DFT results

DFT-r2SCAN gives trigonal Tl2ZrF6 in P-3m1 (P = 5 GPa) a lowest optical phonon at the zone centre (negative if imaginary) of 54.32 cm⁻¹, a mean electronic relative permittivity of 3.150, a long-wavelength refractive index (mean over directions) of 1.775 and a birefringence (extraordinary less ordinary index) of -0.044. DFT-r2SCAN predicts that NbV3Ru4 in P4/mmm has a plasma frequency of 3.96 eV, a rms Fermi velocity of 3.18 ×10⁵ m/s, a resistivity times mean free path of 11.8 ×10⁻¹⁶ Ω m², a lowest plasma frequency of 1.55 eV, a highest plasma frequency of 4.72 eV and a resistivity times mean free path along best axis of 8.51 ×10⁻¹⁶ Ω m². DFT-r2SCAN predicts that Li3RuO4 in P2/c has a calculated band gap of 1.48 eV. DFT-r2SCAN gives rhombohedral Rh3ZnIn3 in R-3m a field gradient Vzz (Rh) of 1.32 ×10²¹ V/m², a field gradient's asymmetry (Rh) of 0.53, a field gradient Vzz (Zn) of 6.03 ×10²¹ V/m², a field gradient's asymmetry (Zn) of 0.00, a quadrupole coupling size (Zn) of 17.8 MHz and a highest NQR line (Zn) of 5.34 MHz. DFT-r2SCAN gives monoclinic RbAl2F7 in P2/m a hole mass (along [101]) of 2.5 m_e, a hole mass (along b) of 14 m_e and a hole mass (at 8° from [10−1]) of 25 m_e. DFT-r2SCAN predicts that Ba2ZnSi in Amm2 has a resistivity times mean free path along worst axis of 330 ×10⁻¹⁶ Ω m². DFT-r2SCAN predicts that BaGa2O(BO3)2 in R32 has a nearest neighbours (B–O) of 1.37 Å, a nearest neighbours (Ga–O) of 1.74 Å and a nearest neighbours (Ba–O) of 2.70 Å. r²SCAN with spin–orbit coupling gives valence-band holes in tetragonal ordered CdSn0.5Si0.5As2 in I-42m (remark: The undoped crystal's own electrons and holes change the coefficient by 10 μV/K or more up to 10¹⁹ per cm³ at 300 K, up to 10²⁰ at 600 K and up to 10²⁰ at 900 K, and the second set's often at heavier doping and lower temperature too. Those values, of which some even have their sign reversed, hang on the gap, and on giving electrons and holes the same relaxation time. r2SCAN usually makes a gap too narrow) a highest power factor over relaxation time (with a coefficient of at least 100 microvolt per K, 300 K) of 15 ×10¹⁰ W/(m K² s). r²SCAN+U gives Rb2VO(P2O7) in P212121 a volume of 16.1 Å³ per atom. Measurements on Rb2VO(P2O7) (P212121) find a volume of 16.04 Å³/atom (diffraction). r²SCAN with spin–orbit coupling gives conduction-band electrons in tetragonal KInTe2 in I4/mcm a highest power factor over relaxation time (with a coefficient of at least 100 microvolt per K, 300 K) of 2.3 ×10¹⁰ W/(m K² s) and a highest power factor over relaxation time (with a coefficient of at least 100 microvolt per K, 600 K) of 29 ×10¹⁰ W/(m K² s). DFT-r2SCAN predicts that monoclinic Li4MgGe2S7 in Cc has a field gradient Vzz (Mg) of 0.54 ×10²¹ V/m², a field gradient's asymmetry (Mg) of 0.25, a quadrupole coupling size (Mg) of 2.62 MHz and a highest NQR line (Mg) of 0.776 MHz. r²SCAN and HSE06 gives cubic Ba2ZnIrO6 in Fm-3m a static dielectric constant of 25.7. r²SCAN+U+rVV10 shifted to the HSE06 gap gives monoclinic Na2Cr3Cl8 in C2/m an onset of direct absorption at 1 per μm of 3.31 eV, a calculated onset above band gap of 0.03 eV, an onset of direct absorption at 10 per μm of 6.10 eV, a direct absorption at 589 nm of 0.00 per μm and an efficiency of an ideal solar cell 0.5 μm thick by direct absorption of 1.1 %. DFT-PBEsol predicts that PbHfO3 in Pnma has a calculated least direct gap of 2.63 eV. As measured, PbHfO3 (perovskite, Pbam) has a band gap of 3.4 eV (optical measurement). DFT-r2SCAN gives the (C(N) + O(i)) complex in β-trisilicon tetranitride a metastable transition level above valence band (-1/-2) of 4.02 eV. DFT-r2SCAN gives monoclinic Sr6Sc2Al4O15 in C2 an elastic constant (C11) of 191 GPa, an elastic constant (C12) of 59.4 GPa, an elastic constant (C13) of 91.6 GPa, an elastic constant (C22) of 219 GPa, an elastic constant (C23) of 67.6 GPa and an elastic constant (C33) of 202 GPa. r²SCAN+rVV10 gives MnSnS4 in P2/m a shear modulus of 23.4 GPa, a Young's modulus of 58.1 GPa, a Poisson ratio of 0.24, a density of 4.04 g/cm³, a hydrostatic bulk modulus of 26.7 GPa and a universal anisotropy index of 6.2. r²SCAN with HSE06 band edges predicts that the V(O) defect in trigonal CsTa3O6(SeO3)2 in P-3m1 (Wyckoff site 6i, x = 0.49, y = 0.51, z = 0.82) (remark: further charges may be stable) has an emission width at 300 K (hole capture at charge 0) of 0.71 eV. DFT-r2SCAN gives rhombohedral Ti2W3C3(10-14) in R-3m a work function of 4.13 eV. optB86b-vdW gives K2B4O7 in P-1 a volume of 11.9 Å³ per atom. Experimentally, it has a volume of 11.92 Å³/atom (diffraction). DFT-r2SCAN predicts that tetragonal Pr2NdSi2(210) in P4/mbm has a surface energy of 1.14 J/m². r²SCAN+rVV10 with HSE06 band edges gives the orthorhombic BaNb2O6(001)/rhombohedral Cs2O(10-14) interface a valence offset (film less substrate) of -3.12 eV and a conduction offset (film less substrate) of -1.05 eV. GFN1-xTB (tight binding) gives tetragonal ordered AlAs0.875Sb0.125 in P-4m2 a lowest optical phonon at the zone centre (negative if imaginary) of 29.39 cm⁻¹. DFT-r2SCAN gives orthorhombic Fe5Sn in Cmmm a field gradient Vzz (Sn) of -0.85 ×10²¹ V/m² and a field gradient's asymmetry (Sn) of 0.88.